Simulation summary

- PbFCl-type NdSeF: DFT-PBEsol calculated band gap 0.32 eV
- GaSbO4 (gallium antimonate) (space group C2/m), +2.25% [010]/[001] shear strain: DFT-PBEsol (remark: doubtful) hole mass (harmonic mean over directions) 6.854 m_e
- Ca6As2PBr3 (space group C2/m): r2SCAN+rVV10 electrons per atom (filled shells, Br 4p) 5.7, band centre from the valence band top (filled shells, Br 4p) -4.59 eV
- MgMnP2O7 (space group C2): r2SCAN + spin-orbit coupling magnetic anisotropy constant 0.019 MJ/m³, magnetic anisotropy energy 0.014 meV per magnetic atom
- Y5Sn2Sb2 (yttrium tin antimonide) (space group Cmce): r2SCAN+rVV10 formation energy -1.12 eV per atom
- MgZr6In intermetallic (space group P4/mmm): DFT-r2SCAN field gradient Vzz (Mg) -0.08 ×10²¹ V/m², field gradient's asymmetry (Mg) 0.00, quadrupole coupling size (Mg) 0.381 MHz, highest NQR line (Mg) 0.114 MHz, field gradient Vzz (In) 0.82 ×10²¹ V/m², field gradient's asymmetry (In) 0.00
- Fe20Ge3B6 (space group Fm-3m), elements: metals: DFT-r2SCAN energy of the cheapest swap of two unlike atoms 0.45 eV
- BaCdAgGe2 (space group I-4m2): DFT-HSE06 calculated band gap 0.00 eV
- double perovskite Ba2CaTeO6, fluorine-on-oxygen substitution: r2SCAN with HSE06 band edges emission width at 300 K (hole capture at charge -1) 0.76 eV
- a-HfSiO4/4H-SiC gate stack: DFT-r2SCAN (remark: a learned potential made the glass) insulator density 5.170 g/cm³, insulator's optical permittivity 2.932
- Fe4Ir3Pd (space group Pmmm): DFT-r2SCAN resistivity times mean free path along worst axis 29.3 ×10⁻¹⁶ Ω m²
- bilayer Sb2SeS2: r2SCAN+rVV10 normal stiffness 40.7 GPa/nm, shear stiffness 14.5 GPa/nm, gap between the layers' outermost nuclei 2.79 Å
- C10H6Cd2O10 (space group C2/c): r2SCAN+rVV10 bulk modulus 39 GPa
- C10H4Cl2N4S4 (space group P21/c): TM (remark: doubtful: it includes the strain energy of another functional's geometry) formation energy 0.13 eV per atom
- MnNb11As2Te14 (10-1) (space group Pm): DFT-r2SCAN surface energy 0.50 J/m²
- Pmmn Cu3Sn(001) deposited on R-3c AlF3(11-20): r2SCAN+rVV10 (remark: this method failed a lab check: work of separation) work of separation 0.20 J/m²
- diamond cubic silicon (space group Fd-3m), fluorine-zinc pair (F_{i}–Zn_{Si}): DFT-HSE06 transition level above valence band (+1/0) 0.07 eV, transition level below conduction band (+1/0) 1.08 eV, transition level above valence band (0/-1) 0.44 eV, transition level below conduction band (0/-1) 0.70 eV
- BaBi2O4 (barium bismuth oxide) (space group C2/m): r2SCAN, of the electrons alone, at long wavelengths refractive index 2.166, birefringence 0.216
- C6H12Cl6N8O2P6 (space group P-1): r2SCAN+rVV10 shifted to the HSE06 gap refractive index at 589 nm (at 52° from a) 1.72, refractive index at 589 nm (at 12° from c) 1.74, refractive index at 589 nm (at 29° from b) 1.75
- Hf3TiO8 (space group P-1), interstitial H: r2SCAN with HSE06 band edges transition level above valence band (+1/0) 3.78 eV, transition level below conduction band (+1/0) 0.81 eV, transition level above valence band (0/-1) 3.99 eV, transition level below conduction band (0/-1) 0.59 eV
- ScBi2S4Cl (010) (space group C2/m), 7.8 Å thick film: DFT-r2SCAN surface electron affinity 4.45 eV
- MoS2 (molybdenum disulfide) (space group P-6m2): r2SCAN+rVV10 electron density of states mass 3.2 m_e, effective density of conduction states at 300 K 1.4e+20 per cm³, distance to the next conduction band 0.00 eV, hole mass 0.92 m_e, hole density of states mass 0.86 m_e, effective density of valence states at 300 K 2e+19 per cm³; vs observed: MoS2 (2H, P63/mmc): hole mass 0.8 m_e (in the basal plane, 20 K, ARPES)
- Tl3BiTe4 (thallium bismuth telluride) (space group I4/mmm): r2SCAN+SOC formation energy -0.21 eV per atom
- SiO2 (silica) (space group C2), (110) slab: DFT-r2SCAN (remark: may be polar) surface energy 2.03 J/m²; vs observed: SiO2 (amorphous): mean surface energy 0.26 J/m² (siloxane (Si-O-Si) surface)
- Ni3FeSe4 (space group P-43m): DFT-r2SCAN magnetic moment 0.01 μB per atom
- Zr3NiAl2N (zirconium nickel aluminum nitride) (space group Fd-3m): DFT-r2SCAN bulk modulus 162 GPa
- WMo2Se2S4 (space group P3m1), carriers: holes: PBEsol, with HSE06's band energies hole mobility from full matrix elements, along the best axis 1200 cm²/(V s), hole mobility in the basal plane 1200 cm²/(V s), hole mobility along c, where the crystal is tetragonal, trigonal or hexagonal 14 cm²/(V s), weighted hole mobility, the mobility times the density-of-states mass to the power 3/2 700 cm²/(V s), momentum relaxation time of holes 290 fs, size of the Seebeck coefficient with 10¹⁸ holes per cm³, by that model 410 μV/K
- Sr3AlSi3 (strontium aluminum silicide) (space group C2/m): DFT-r2SCAN elastic constant (C46) 1.5 GPa
- ScRh2In intermetallic (space group P4/mmm): DFT-r2SCAN states at the Fermi level per eV per atom of its element (Sc 3d) 0.077, states at the Fermi level per eV per atom of its element (Rh 4d) 0.084, states at the Fermi level per eV per atom of its element (In 5s) 0.022, states at the Fermi level per eV per atom of its element (In 5p) 0.13
- Mn3CrTe4 (manganese chromium telluride) (space group P-3m1): DFT-r2SCAN absorption of a small sphere in water (400 to 700 nm) 9.2 μm²/μm³, absorption of a small sphere in water (700 to 1350 nm) 3.9 μm²/μm³
- PbCuAsO4 (space group P-1), T = 300 K: DFT-r2SCAN lattice thermal conductivity 1.7 W/(m K), isotopically pure lattice thermal conductivity 1.7 W/(m K), lattice thermal conductivity in 100 nm grains 1.3 W/(m K), lattice thermal diffusivity 0.81 mm²/s, isochoric heat capacity 2.10 MJ/(m³ K), heat capacity weighted anharmonic linewidth percent of frequency 2.7
- La2Rh2Sn intermetallic (space group C2/c): DFT-r2SCAN absorption of a small sphere in water (400 to 700 nm) 13 μm²/μm³, absorption of a small sphere in water (700 to 1350 nm) 5.1 μm²/μm³